Computed values

According to r2SCAN+U, TiGaSc₂O₆ (space group R3) (remark: the magnetic order is undecided) has a largest atomic moment of 0.68 μB, a magnetisation of 0.11 T and a lead of parallel spins over the best other order of 0.0 meV per magnetic atom.
At the EAM (force field) level, Mo₄W₅ (space group I4/mmm) (-1% biaxial strain parallel to (100)) shows a lowest optical phonon at the zone centre (negative if imaginary) of 113.9 cm⁻¹.
According to DFT (PBEsol), Sn₃NiBa (space group I4mm) (+1% biaxial strain parallel to (001)) has a lowest optical phonon at the zone centre (negative if imaginary) of 76.15 cm⁻¹.
According to r2SCAN+SOC, In₃CoY₄ (space group P4/mmm) has an orbital moments (spins along c, Co) of 0.057 μB and an orbital moments (spins along a, Co) of 0.065 μB.
According to hybrid DFT (HSE06), NiFeSb₆ (space group C2/m) has a theoretical band gap of 0.1 eV. In experiments on NiFeSb6 (alloy, Im-3), the band gap is 0.16 eV (approximate).
At the DFT (r2SCAN) level, GaIn₃Pt₄Sr₂ (space group P4̄m2) shows an interband ε2 (0.5 eV) of 89, an interband ε2 (0.75 eV) of 57, an interband ε2 (1 eV) of 34, an interband ε2 (1.25 eV) of 23, an interband ε2 (1.5 eV) of 19 and an interband ε2 (2 eV) of 14.
At the HSE06+SOC level, CuLaBaTe₂Se (space group Cmcm) shows a undoped conductivity over relaxation time (600 K) of 2.6e-05 ×10¹⁸ per Ω m s and a undoped conductivity over relaxation time (900 K) of 0.0026 ×10¹⁸ per Ω m s.
According to DFT (r2SCAN), Ga₄InPt₃Gd₂ (space group Cmc2₁) has a sizes of spin moments (with spin-orbit coupling, Gd) of 7.05 μB.